CuTaWO₇ (copper tantalum tungsten oxide) [C2/m, monoclinic]; r2SCAN+rVV10; V/N 14.2 Å³ per atom
hexagonal boron nitride, hydrogen at an interstitial site adjacent to hydrogen at an interstitial site; r2SCAN meta-GGA; complex binding energy (Hᵢ′ + Hᵢ• ⇌ (Hᵢ-Hᵢ)×, positive means attraction) 2.98 eV; complex binding energy (Hᵢ′ + Hᵢ′ ⇌ (Hᵢ-Hᵢ)′′, positive means attraction) -0.77 eV
In₇Te₁₀ (indium telluride) [R32, rhombohedral]; HSE06 hybrid DFT; intrinsic σ/τ at 900 K 0.00016 ×10¹⁸ per Ω m s
CdInSbS [R3m]; r2SCAN+rVV10; NN In–S separation 2.53 angstrom; NN Cd–S separation 2.66 angstrom; NN In–Sb separation 2.75 angstrom
Al₅N₂PAs₂ [R3m, rhombohedral], R3m order with 40% unlike pairs; SCAN+rVV10 (remark: doubtful: it includes the strain energy of another functional's geometry); relative energy vs. the R3m ordering with 20% heteroatomic pairs 0.296 meV per atom
Ca₂CoWO₆ (calcium cobalt tungsten oxide) [P2₁/c, monoclinic], no spin; r2SCAN meta-GGA; cell length a 5.346 angstrom; lattice parameter b 5.468 angstrom; c 9.266 angstrom; crystal density 6.263 g/cc; average nearest-neighbor distance ⟨dNN⟩ 2.019 angstrom; vs measured: Ca2CoWO6 (P21/c): a = 5.425 Å (powder diffraction, on the paper's own axes)
scandium sesquiselenide [C2/m, monoclinic], scandium vacancy defect, site 2d at 0 0.5 0.5; HSE06 hybrid DFT; charge-state transition level (-1/+1) referenced to the VBM 0.29 eV; charge-state transition level (-1/+1) under the CBM 1.11 eV; charge-state transition level (-3/-1) referenced to the VBM 0.43 eV; charge-state transition level (-3/-1) under the CBM 0.97 eV
MgZrO3 [R-3c]; r2SCAN meta-GGA (remark: without LO-TO splitting); highest optical phonon frequency at Γ 750 cm-1
Tl2Y2PaSe6 [C2/m]; r2SCAN+rVV10; mean Tl Bader volume 32.2 Å³; mean Y Bader volume 15.3 Å³; mean Pa Bader volume 21.3 Å³; mean Se Bader volume 36.5 Å³
ordered MgTe₀.₅Se₀.₅ [P3m1, trigonal], tellurium interstitial; HSE06 hybrid DFT; charge-state transition level (+1/+2) referenced to the VBM 0.29 eV; charge-state transition level (+1/+2) under the CBM 2.37 eV; charge-state transition level (0/+1) referenced to the VBM 0.50 eV; charge-state transition level (0/+1) under the CBM 2.17 eV
CaTa₄O₈ (calcium tantalum oxide) [Cm, monoclinic]; r2SCAN meta-GGA; (ρλ)_max (worst transport axis) 105 ×10⁻¹⁶ Ω m²
Ba6Rh5O15 [R32]; r2SCAN shifted to the HSE06 gap; threshold energy for direct absorption of 10 per micrometer 1.89 eV; maximum theoretical PV efficiency for a 0.5-micrometer-thick absorber (direct absorption only) 27.3 %